Computed values

Crystal, Space group, System, lab value, Theory, Remark, Mean coefficient of linear thermal expansion at T = 300 K [ppm/°C], Mean Gruneisen parameter ⟨γ⟩ (300 K), Heat capacity at 300 K under constant pressure [J/(mol K)], S(298.15 K) [J/(mol K)]
K2Te, Fm-3m, -, -, PET-OMAD-S (machine-learned potential), -, 23.76, 1.034, 75.27, 145.47
half-Heusler YNiSb, -, -, -, PBEsol, -, 10.62, 1.681, 72.42, 101.82
face-centered cubic iridium (Ir), -, -, "linear thermal expansion coefficient = 6.5 10⁻⁶/K (fcc, 293 to 373 K), Grüneisen parameter = 1.97, heat capacity = 25 J/(mol K) (293 K), standard entropy = 35.48 J/(mol K) (fcc, 298.15 K)", PBEsol, -, 6.068, 2.464, 24.86, 35.16
cubic BeAlNi2, #225, -, -, PBEsol, -, 11.16, 1.730, 87.88, 92.00
NaI, Fm-3m, -, "linear thermal expansion coefficient = 45.1 10⁻⁶/K (283 K), Grüneisen parameter = 1.71 (high-temperature limit, thermal expansion data), heat capacity = 52.1 J/(mol K) (298 K), standard entropy = 98.53 J/(mol K) (298 K)", LDA, -, 35.43, 1.709, 51.44, 93.72
cubic BaSr, #221, -, -, PBEsol, -, 22.70, 0.926, 52.48, 117.76
half-Heusler ScNiSb, -, -, -, PET-OMAD-S (machine-learned potential), -, 10.76, 1.639, 71.07, 92.31
orthorhombic Al3P2N, #36, -, -, PET-OMAD-S (machine-learned potential), -, 3.384, 0.570, 115.98, 109.56
cubic Ge5C3, #215, -, -, PET-OMAD-S (machine-learned potential), -, 5.351, 0.957, 153.76, 156.40
rocksalt potassium bromide (KBr), #225, -, "linear thermal expansion coefficient = 42 10⁻⁶/K (rock-salt), Grüneisen parameter = 1.43 (adiabatic decompression), heat capacity = 53.6 J/(mol K) (298 K), standard entropy = 95.9 J/(mol K) (cubic, 298 K)", PBE, -, 43.56, 1.630, 52.30, 99.36
ε-TiH2, I4/mmm, -, "heat capacity = 30.12 J/(mol K) (295 K, quoted literature value), standard entropy = 29.7 J/(mol K) (298.15 K); TiH2 (Fm-3m): linear thermal expansion coefficient = 12.53 10⁻⁶/K (powder, 303 to 673 K, in-situ EXAFS)", LDA, -, 5.202, 1.106, 27.363, 26.235
cubic zirconium monocarbide (ZrC), -, external pressure of 12 GPa, "ZrC (Fm-3m) at ambient pressure: linear thermal expansion coefficient = 6.66 10⁻⁶/K (273 to 1273 K), heat capacity = 38 J/(mol K); ZrC (cubic, Fm-3m) at ambient pressure: standard entropy = 33.3 J/(mol K) (298 K)", PET-OMAD-S (machine-learned potential), -, 5.702, 1.748, 37.04, 31.88
NaCl-type hafnium monoboride (HfB), -, -, -, PBEsol, -, 5.940, 1.321, 41.14, 47.02
orthorhombic cadmium selenide (CdSe), #36, -, "CdSe (P63mc): linear thermal expansion coefficient = 3.8 10⁻⁶/K (300 K); CdSe (hexagonal, P63mc): standard entropy = 83.3 J/(mol K) (298 K); CdSe (wurtzite, P63mc): heat capacity = 48.8 J/(mol K) (298 K)", PBEsol, -, 2.698, 0.299, 48.16, 86.78
rock-salt TiC, Fm-3m, at 12 GPa, "TiC (Fm-3m) at ambient pressure: linear thermal expansion coefficient = 7.4 10⁻⁶/K (mean value), heat capacity = 8.04 cal/(mol K) (293 K), standard entropy = 24.2 J/(mol K) (298 K)", PBE, -, 4.687, 1.497, 33.40, 23.06
tetragonal Y2SbP, #123, -, -, PBEsol, -, 11.73, 1.707, 96.76, 138.04
L12 Pd3Au, -, -, -, PBEsol, -, 10.68, 2.318, 101.56, 151.28
cubic potassium hydride (KH), #225, -, "linear thermal expansion coefficient = 31.9 10⁻⁶/K (295 to 543 K, in situ synchrotron powder XRD), heat capacity = 37.9 J/(mol K) (298 K)", PBE, doubtful, 40.09, 1.214, 40.00, 51.60
rocksalt sodium bromide (NaBr), -, -, "linear thermal expansion coefficient = 43 10⁻⁶/K (NaCl type), Grüneisen parameter = 1.65 (NaCl structure, from thermal data), heat capacity = 51.4 J/(mol K) (298.15 K, evaluated compilation), standard entropy = 86.82 J/(mol K) (single crystal, 298.15 K, low-temperature calorimetry)", PBEsol, -, 39.72, 1.660, 51.46, 86.26
tetragonal HfTiC2, #123, -, -, PBEsol, -, 5.949, 1.672, 73.72, 65.20
rock-salt CsCl, Fm-3m, -, "CsCl (B2, Pm-3m): linear thermal expansion coefficient = 49.5 10⁻⁶/K (303 to 348 K); CsCl (CsCl type, Pm-3m): Grüneisen parameter = 2.027 (293 K); CsCl (Pm-3m): standard entropy = 101.17 J/(mol K) (298 K); CsCl (bcc, Pm-3m): heat capacity = 52.5 J/(mol K) (298 K)", LDA, -, 26.17, 1.437, 50.70, 100.12
monoclinic La4O4SeS, #12, -, -, PBEsol, -, 9.391, 1.567, 225.1, 277.0
rocksalt barium telluride (BaTe), -, -, standard entropy = 99.6 J/(mol K) (298 K), PET-OMAD-S (machine-learned potential), -, 17.61, 1.635, 50.54, 101.88
cubic ScTi3N4, #221, -, -, PBEsol, -, 7.086, 1.851, 149.76, 116.64